{"compound": "triclinic Al1 Li3 S3", "space_group": "P1, #1", "method": "r2SCAN+rVV10", "formation energy [eV per atom]": -1.46}
{"compound": "hexagonal Cd1 Cs6 Te4", "space_group": "P63mc, #186", "method": "r2SCAN+rVV10", "ε(0)": 7.3}
{"compound": "cubic BAs", "space_group": "F-43m", "system": "+1.6% biaxial strain in the (111) plane, other dimensions held", "method": "GW (G₀W₀@PBE)", "computed minimum direct band gap [eV]": 3.908, "measured": "unstrained BAs (zinc blende, F-43m): smallest direct gap = 4.12 eV (300 K, spectroscopic ellipsometry)"}
{"compound": "tetragonal Al6 Mo1 V1", "space_group": "P4/mmm, #123", "system": "without spin polarization", "method": "DFT (r2SCAN)", "incompressibility [GPa]": 142}
{"compound": "hcp Y", "space_group": "P63/mmc", "method": "PET-OMat-S (machine-learned potential)", "incompressibility [GPa]": 35, "measured": "bulk modulus = 41.2 GPa (CRC Handbook value)"}
{"compound": "B2NP", "space_group": "I-42d", "system": "+1% biaxial strain in the (110) plane", "method": "HSE06@PBE", "computed bandgap energy [eV]": 3.31}
{"compound": "tetragonal Ba2 O1 Te1", "space_group": "P4/nmm, #129", "method": "an optimally tuned hybrid (PBE-based)", "optimally tuned short-range exact-exchange fraction [%]": 41.1, "Wannier spread Ω of the orbital used for tuning [Å²]": 3.44}
{"compound": "monoclinic Cl1 P8", "space_group": "C2/m, #12", "method": "r2SCAN+rVV10", "crystal density [g/cm3]": 2.50, "energy above the convex hull of competing phases [meV/atom]": 31, "cohesion energy [eV per atom]": 3.40}
{"compound": "half-Heusler MgCuSn", "method": "DFT (r2SCAN)", "minimum plasma frequency over polarization directions [eV]": 7.10, "flat-surface solar absorptance [%]": 32, "plasmonic figure of merit −ε′/ε″ at 250 nm": 1.09, "250 nm reflectivity [%]": 63, "daylight transmittance at a film thickness of 10 nm [%]": 69}
{"compound": "Sr2Ni3", "space_group": "P-3m1", "system": "double counting: fixed, kelvin: 600", "method": "PBEsol+DMFT at 600 K with a fixed double counting", "magnetic-ion character at the poorer band edge in DMFT, set to 0 if gapless or if a wide band determines the gap [%]": 0.0}
{"compound": "rock-salt niobium(IV) carbide", "method": "DFT (PBEsol)", "λe-ph": 0.803, "electronic mean free path ℓ at 300 K [nm]": 4.094, "measured": "electron–phonon coupling constant = 0.6 (rock salt, powder, by McMillan's formula, specific heat and Tc with McMillan formula)"}
{"compound": "tetragonal Co1 Fe1 Ni4 Pt6", "space_group": "I4/mmm, #139", "method": "MACE-MPA-0 (machine-learned potential)", "incompressibility [GPa]": 214}
{"compound": "trigonal Mo1 S1 Se1", "space_group": "P-3m1, #164", "system": "ε_[0001] = +4.5%, uniaxial", "method": "PET-OMAD-S+D3(BJ) (machine-learned potential)", "strain energy Es [meV/atom]": 7.554, "σ_uniaxial (tensile > 0) [GPa]": 2.783}
{"compound": "rhombohedral Ba1 O6 Sn1 Ti2", "space_group": "R3m, #160", "method": "DFT (r2SCAN)", "crystal density [g/cm3]": 5.78, "energy above the convex hull of competing phases [meV/atom]": 78, "cohesion energy [eV per atom]": 6.09}
{"compound": "monoclinic Ba2 Ce1 O6 Zr1", "space_group": "C2/m, #12", "method": "DFT (r2SCAN)", "formation energy [eV per atom]": -3.50}
{"compound": "hexagonal Fe1 Ge1 Sc1", "space_group": "P-62m, #189", "method": "r2SCAN, from the Fermi surface", "mean plasma energy ħω_p [eV]": 0.59}
{"compound": "tetragonal C2 Si1 Ti1", "space_group": "P-4m2, #115", "method": "DFT (r2SCAN)", "formation energy [eV per atom]": -0.19}
{"compound": "orthorhombic Ag1 F2 Fe1 O1", "space_group": "Imma, #74", "method": "DFT (r2SCAN)", "max. atomic moment [μ_B]": 3.74, "Js [T]": 0.00, "lowest energy among non-FM spin configurations, referenced to FM [meV per magnetic atom]": -259}
{"compound": "orthorhombic ordered W0.5Mo0.5S2", "space_group": "Pmma, #51", "system": "nanosheet, 2-layer", "method": "rev-vdW-DF2", "cleaving energy [J m-2]": 0.49}
{"compound": "monoclinic Cu1 F4 Li1", "space_group": "P21/c, #14", "method": "DFT (r2SCAN)", "crystal density [g/cm3]": 3.96, "energy above the convex hull of competing phases [meV/atom]": -16, "cohesion energy [eV per atom]": 3.69}
{"compound": "1T-palladium ditelluride", "system": "+1.6% (0001) biaxial strain, out-of-plane dimension fixed", "method": "DFT (PBEsol)", "ρλ figure of merit for basal-plane transport [10⁻¹⁶ Ω m²]": 12.16, "(ρλ)_c [10⁻¹⁶ Ω m²]": 15.31, "strain energy Es [meV/atom]": 6.680, "mean in-plane stress (negative in compression) [GPa]": 2.687}
{"compound": "tetragonal ordered In0.8Al0.2As", "space_group": "I-4m2, #119", "system": "(100) facet, 6.4 Å slab", "method": "DFT (PBEsol)", "surface energy per unit area [J m-2]": 0.63}
{"compound": "tetragonal manganese monoboride", "space_group": "I41/amd, #141", "method": "DFT (r2SCAN)", "crystal density [g/cm3]": 6.50, "cohesion energy [eV per atom]": 5.17, "N(EF) [per eV per atom]": 0.287, "measured": "MnB (FeB type, Pnma): density = 6.45 g/cm³ (directly measured, not X-ray, direct density measurement)"}
{"compound": "monoclinic Ba2 Co1 O6 Ru1", "space_group": "C2/m, #12", "method": "DFT (r2SCAN)", "crystal density [g/cm3]": 6.63, "energy above the convex hull of competing phases [meV/atom]": -22, "cohesion energy [eV per atom]": 5.31}